cubic SrSc2Se4 (Fd-3m), on the lattice of SrLu2Se4; B1WC; computed smallest direct gap 2.706 eV
rhombohedral LaIn4AgS8 (R3m); HSE06 hybrid DFT; computed smallest direct gap 0.946 eV
monoclinic Sc2C3N6 (C2/m); B3PW91; computed smallest direct gap 3.667 eV
tetragonal BAl4As4Sb (I-4m2), +4.5% shear strain between [100] and [001]; DFT-LDA; computed smallest direct gap 0.413 eV
monoclinic NS3F (Pc); r²SCANh; computed smallest direct gap 3.054 eV
Rb2PbGeBr6 (R-3), at 3 GPa; rVV10; computed smallest direct gap 1.172 eV
trigonal ordered Mg0.5Hg0.25Zn0.25S (P3m1), at 1 GPa; HSE06 hybrid DFT; computed smallest direct gap 2.177 eV
Rb2Hg3Sn2S8 (P-1); DFT (PBEsol); computed smallest direct gap 1.589 eV
monoclinic Cs2HgPo2 (C2/m); DFT (PBEsol); computed smallest direct gap 1.067 eV
orthorhombic MgZn2O3 (Immm); HSE06 hybrid DFT; computed smallest direct gap 4.248 eV [measured: MgZn2O3 (alloy, P63mc): band gap = 3.99 eV (film, optical transmission)]
rhombohedral Na3NO3Se (R3c), on the lattice of Ag3NO3Se; HSE06 hybrid DFT; computed smallest direct gap 3.982 eV
trigonal WTi2S2Se4 (P3m1), -2% biaxial strain in the (0001) plane; LAK (remark: doubtful: the gap is so narrow that the bands may be crossed or inverted); computed smallest direct gap 0.671 eV
trigonal CaH2CdO2Cl2 (P3m1); HSE06 hybrid DFT; computed smallest direct gap 4.796 eV
cubic TaCoSi (F-43m); AM05; computed smallest direct gap 1.607 eV
orthorhombic C5H3I2N (Fmm2), at 2 GPa; PBEsol0; computed smallest direct gap 4.963 eV
rhombohedral Al7P2As3Bi2 (R3m), +1.6% biaxial strain in the (0001) plane, other dimensions held; HSE06 hybrid DFT; computed smallest direct gap 0.348 eV
rhombohedral RbYIn2I6 (R3); r²SCAN+rVV10; computed smallest direct gap 2.852 eV
orthorhombic Ge3SeTe2 (Pmmn); r2SCAN meta-GGA; computed smallest direct gap 0.453 eV
orthorhombic C12H4N4S3 (Pna21); r²SCAN+rVV10; computed smallest direct gap 1.434 eV
rhombohedral Na2SrBe2F8 (R-3m), +3.6% shear strain between [11-20] and [1-100]; DD-PBE0; computed smallest direct gap 13.17 eV
cubic Lu2Pt2O7 (Fd-3m); rSCAN; computed smallest direct gap 2.358 eV
tetragonal Cu2ZnSnS4 (I-4), +2.4% biaxial strain in the (001) plane, other dimensions held; r2SCAN meta-GGA; computed smallest direct gap 0.315 eV
HOF (P212121), at 1 GPa; rVV10; computed smallest direct gap 3.072 eV
HgSiS (P3m1); r²SCAN+rVV10; computed smallest direct gap 1.203 eV
trigonal RbTlHfF6 (P312); HSE06 hybrid DFT; computed smallest direct gap 6.309 eV
triclinic MgGaAlSeSTe2 (P1), +0.5% biaxial strain in the (010) plane; r2SCAN meta-GGA; computed smallest direct gap 2.394 eV
Cd3Hg2S5 (R3m); M08-HX; computed smallest direct gap 3.356 eV
tetragonal Cs2SeI4 (I4/mmm), +3% biaxial strain in the (001) plane, other dimensions held; TM; computed smallest direct gap 1.789 eV
B2Al3N4P (I-4m2); HSE06 hybrid DFT; computed smallest direct gap 2.151 eV
trigonal LiI (P-3m1); r²SCAN+D3(BJ); computed smallest direct gap 4.824 eV [measured: LiI (rock salt, Fm-3m): band gap = 6.1 eV (mostly low-temperature values)]
Mn2SnS4 (Cmmm), +2.25% shear strain between [010] and [100]; HSE06 hybrid DFT; computed smallest direct gap 2.075 eV; largest spin moment on one atom 4.549 μB; energy relative to the unstrained cell 1.190 meV/atom; shear stress 0.829 GPa
Sr2HfSe4 (Pbam), on the lattice of Sr2HfS4; RS-DDH+SOC; computed smallest direct gap 1.586 eV